{"compound": "Ba2SnSbSe5", "space_group": "Cmc2_1", "system": "(100) surface plane, Ba2SnSbSe5 termination above Ba2SnSbSe5", "method": "r2SCAN+rVV10", "surface energy γ [J/m^2]": 0.5}
{"compound": "CsKOsO4", "space_group": "I-4", "method": "DFT (PBEsol)", "stiffness matrix element C33 [GPa]": 19.90, "stiffness matrix element C44 [GPa]": 2.41, "Poisson's ratio (Voigt–Reuss–Hill average)": 0.386, "longitudinal sound velocity vl (polycrystalline) [km s⁻¹]": 2.292, "isotropic aggregate VS [km s⁻¹]": 0.987, "ΘD (elastic) [K]": 113.3}
{"compound": "Ba2ZnAs2", "space_group": "Ibam", "system": "p-type conduction", "method": "r2SCAN with spin–orbit coupling", "remark": "The undoped crystal's own electrons and holes change the coefficient by 10 μV/K or more up to 10¹⁹ per cm³ at 900 K, and the second set's often at heavier doping and lower temperature too. Those values hang on the gap, and on giving electrons and holes the same relaxation time. r2SCAN usually makes a gap too narrow. HSE06 gives these bands a gap of 1.11 eV", "maximum S²σ/τ at 300 K [×10¹⁰ W/(m K² s)]": 28, "maximum S²σ/τ at 600 K [×10¹⁰ W/(m K² s)]": 48, "maximum S²σ/τ at 900 K [×10¹⁰ W/(m K² s)]": 61}
{"compound": "quadruple perovskite PrCu3Fe4O12", "method": "HSE06 hybrid DFT", "remark": "4f moments left out", "max. abs. magnetic moment per Fe atom (within atomic spheres) [Bohr magnetons]": 3.98}
{"compound": "Mo2SSe3", "space_group": "P3m1", "method": "HSE12", "computed energy gap [eV]": 1.4}
{"compound": "ordered Sn0.025Ge0.625Si0.35", "space_group": "P-4", "system": "(001) surface plane", "method": "r2SCAN meta-GGA", "remark": "may be polar", "surface energy γ [J/m^2]": 1.4}
{"compound": "Li2AgSn", "space_group": "F-43m", "method": "vdW-DF2", "lowest optical-branch frequency at the BZ center (negative for an imaginary mode) [cm-1]": 98.99}
{"compound": "Y2Zn17", "space_group": "R-3m", "method": "r2SCAN meta-GGA", "remark": "metallic, and in good metals electrons carry most of the heat", "electronic thermal conductivity from the Wiedemann–Franz law at 300 K [W/(m K)]": 44, "K/G": 1.52, "longitudinal elastic wave velocity (vl) [km s⁻¹]": 4.96, "shear sound velocity [km s⁻¹]": 2.93, "Debye velocity [km s⁻¹]": 3.25, "T_Debye [K]": 389, "theoretical minimum κL [W/(m K)]": 0.97}
{"compound": "SrCaPd2", "space_group": "Amm2", "method": "r2SCAN meta-GGA", "unscreened Drude plasma frequency ħω_p [eV]": 2.51, "smallest principal Drude plasma energy ħω_p [eV]": 2.17, "lowest bulk plasmon energy [eV]": 6.38, "plasmonic figure of merit −ε′/ε″ at 633 nm": 0.20, "fraction of incident sunlight absorbed by an opaque specimen [%]": 47, "T_vis of a 10 nm film [%]": 39}
{"compound": "ZrTi2N3", "space_group": "R32", "method": "HSE06 hybrid DFT", "computed energy gap [eV]": 0.0}
{"compound": "Sr3In2(SeO3)6", "space_group": "R-3c", "method": "r2SCAN meta-GGA", "average net Bader charge per Sr atom [e]": 1.71, "average net Bader charge per In atom [e]": 2.05, "average net Bader charge per Se atom [e]": 2.05, "average net Bader charge per O atom [e]": -1.19}
{"compound": "PrErS3", "space_group": "P2_1/m", "method": "r2SCAN meta-GGA", "V/N [Å³ per atom]": 23}
{"compound": "Sr5Al2Sb6", "space_group": "Pnma", "method": "r2SCAN+rVV10", "V/N [Å³ per atom]": 32}
{"compound": "full-Heusler MnFe2Si", "system": "-1.6% (110) biaxial strain", "method": "DFT-LDA", "magnetic moment [μB per atom]": 0.7, "measured": "unstrained MnFe2Si (Fm-3m): saturation moment per atom = 0.625 μB (isothermal magnetization at 100 K)"}
{"compound": "ZrSnTe", "space_group": "P4/nmm", "method": "r2SCAN meta-GGA", "dip position in the reflection spectrum [nm]": 500, "dip reflectivity R_dip [%]": 46}
{"compound": "K3SbSe3S", "space_group": "R3c", "method": "r2SCAN+rVV10", "computed min. direct gap [eV]": 1.92, "computed band gap with SOC [eV]": 1.90}